DFT results

## cubic Laves phase Au2Bi
PBEsol with spin–orbit coupling results
superconducting gap: 0.10 meV
London penetration depth: 64 nm
coherence length: 930 nm
Sommerfeld coefficient with phonon enhancement: 2.6 mJ/(K² mol of formula units)
states of both spins at Fermi level: 0.23 per eV per atom
plasma energy: 3.9 eV
observed: Sommerfeld coefficient 2.301 mJ/(mol K²) (by low-temperature heat capacity, on a single crystal)

## TiV2W (F-43m)
r²SCAN results
energy above hull: 56 meV/atom
cohesive energy: 5.49 eV/atom
states at Fermi level: 0.93 per eV per atom
unenhanced Sommerfeld coefficient: 8.76 mJ/(mol K²)
density: 9.25 g/cm³
formation energy with spin-orbit coupling: 0.018 eV/atom

## Pr2ThS5 (Pnma)
r²SCAN results
vibrational entropy (50 K): 27.2 J/(mol K)
vibrational entropy (100 K): 86.4 J/(mol K)
vibrational entropy (200 K): 188.8 J/(mol K)
vibrational entropy (298 K): 260.0 J/(mol K)
vibrational entropy (600 K): 394.4 J/(mol K)
vibrational entropy (1000 K): 495.2 J/(mol K)

## Y3IrIn (Fmmm)
r²SCAN results
energy above hull: 67 meV/atom
cohesive energy: 5.04 eV/atom
states at Fermi level: 0.68 per eV per atom
unenhanced Sommerfeld coefficient: 8.05 mJ/(mol K²)
density: 7.41 g/cm³
formation energy with spin-orbit coupling: -0.656 eV/atom

## Ca2Fe2C3 (C2/m)
r²SCAN results
energy above hull: 200 meV/atom
cohesive energy: 5.19 eV/atom
states at Fermi level: 0.31 per eV per atom
unenhanced Sommerfeld coefficient: 5.18 mJ/(mol K²)
density: 4.32 g/cm³

## Ti2Cu2Al (P42/mnm)
r²SCAN results
energy above hull: 31 meV/atom
cohesive energy: 4.42 eV/atom
states at Fermi level: 0.31 per eV per atom
unenhanced Sommerfeld coefficient: 3.70 mJ/(mol K²)
density: 5.72 g/cm³

## Ti3In (I4/mmm), (100) surface, 4.0 Å film
PBEsol+DMFT results
electronic heat capacity coefficient γ: 26.688 mJ/(mol K²)

## hexagonal close-packed palladium (Pd)
PBEsol+DMFT results
electronic heat capacity coefficient γ: 7.917 mJ/(mol K²)
observed: Pd (Fm-3m): Sommerfeld coefficient 9.4 mJ/(mol K²)

## La3Zn3Ga2 (Cmcm)
r²SCAN results
energy above hull: 26 meV/atom
cohesive energy: 3.27 eV/atom
states at Fermi level: 0.60 per eV per atom
unenhanced Sommerfeld coefficient: 11.28 mJ/(mol K²)
density: 6.58 g/cm³

## BaCa2Ag2In2 (R-3m)
r²SCAN results
energy above hull: 78 meV/atom
cohesive energy: 2.78 eV/atom
states at Fermi level: 0.93 per eV per atom
unenhanced Sommerfeld coefficient: 15.26 mJ/(mol K²)
density: 5.03 g/cm³

## YAgGa (C2/m)
r2SCAN, harmonic, at constant volume results
harmonic heat capacity at 298 K by r2SCAN: 72.3 J/(mol K)

## TbPdGa (Pnma)
r²SCAN results
energy above hull: 0.0 meV/atom
states at Fermi level: 0.55 per eV per atom
unenhanced Sommerfeld coefficient: 3.87 mJ/(mol K²)
density: 9.47 g/cm³

## RhSn2 (I4/mcm), ε_biax = +1% in the (001) plane
PBEsol+DMFT results
electronic heat capacity coefficient γ: 2.853 mJ/(mol K²)

## Ba4Pd4Si3 (C2/c)
r²SCAN results
energy above hull: 78 meV/atom
cohesive energy: 4.19 eV/atom
states at Fermi level: 0.38 per eV per atom
unenhanced Sommerfeld coefficient: 9.8 mJ/(mol K²)
density: 6.08 g/cm³

## Na5NpSe6 (C2/m)
r2SCAN+rVV10 results
energy above hull: 105 meV/atom
cohesive energy: 3.39 eV/atom
states at Fermi level: 0.68 per eV per atom
unenhanced Sommerfeld coefficient: 19.3 mJ/(mol K²)
density: 4.56 g/cm³
formation energy with spin-orbit coupling: -1.177 eV/atom

## Y2Co2Ga (Immm)
r²SCAN results
energy above hull: 70 meV/atom
cohesive energy: 4.43 eV/atom
states at Fermi level: 0.35 per eV per atom
unenhanced Sommerfeld coefficient: 4.15 mJ/(mol K²)
density: 6.44 g/cm³

## LiNdTiO4 (P4/nmm)
r²SCAN results
vibrational entropy (50 K): 7.0 J/(mol K)
vibrational entropy (100 K): 29.4 J/(mol K)
vibrational entropy (200 K): 82.6 J/(mol K)
vibrational entropy (298 K): 130.9 J/(mol K)
vibrational entropy (600 K): 235.2 J/(mol K)
vibrational entropy (1000 K): 320.6 J/(mol K)

## Sn4FeAl2O (P-3m1)
PBEsol+DMFT results
electronic heat capacity coefficient γ: 26.520 mJ/(mol K²)

## MnGeSi2N5 (P-1)
PET-OMat, harmonic, at constant volume, on a structure that the potential relaxed and DFT didn't results
harmonic heat capacity at 298 K by a learned potential: 140.4 J/(mol K)

## (110) VWSn surface (I4/mmm), 6.7 Å thick
PBEsol+DMFT results
electronic heat capacity coefficient γ: 22.254 mJ/(mol K²)

## HgAg2SiS4 (I-42m)
PET-OMAD-S (machine-learned potential) results
lowest optical phonon at the zone centre (negative if imaginary): 34.04 cm⁻¹
mean linear thermal expansion coefficient at 300 K: 3.217 10⁻⁶/K
mean Grüneisen parameter at 300 K: 0.366
heat capacity at constant pressure at 300 K: 179.76 J/(mol K)
entropy at 298.15 K: 288.80 J/(mol K)

## Sr2ZnWO6 (P21/c)
r2SCAN, harmonic, at constant volume results
harmonic heat capacity at 298 K by r2SCAN: 201 J/(mol K)

## Mg2RuIrSn4 (Amm2)
r²SCAN results
energy above hull: 31 meV/atom
cohesive energy: 4.00 eV/atom
states at Fermi level: 0.33 per eV per atom
unenhanced Sommerfeld coefficient: 6.24 mJ/(mol K²)
density: 8.32 g/cm³
formation energy with spin-orbit coupling: -0.262 eV/atom

## Ba2Cu2In (C2/c)
r²SCAN results
energy above hull: 91 meV/atom
cohesive energy: 3.02 eV/atom
states at Fermi level: 0.65 per eV per atom
unenhanced Sommerfeld coefficient: 7.70 mJ/(mol K²)
density: 6.07 g/cm³